intermetallic NiRhPt2 (space group No. 139) | DFT-r2SCAN | intensity reflection coefficient at 450 nm 68 % | intensity reflection coefficient at 550 nm 75 % | intensity reflection coefficient at 633 nm 74 % | intensity reflection coefficient at 650 nm 74 %
intermetallic NpIn3 (space group No. 221) | DFT-PBEsol | highest Γ-point phonon frequency of the simulation cell 151.9 cm^-1 | highest spin moment of any atom 3.888 μ_B [measured: ordered moment 1.5 μB (for Np, 4 K, Mössbauer spectroscopy)]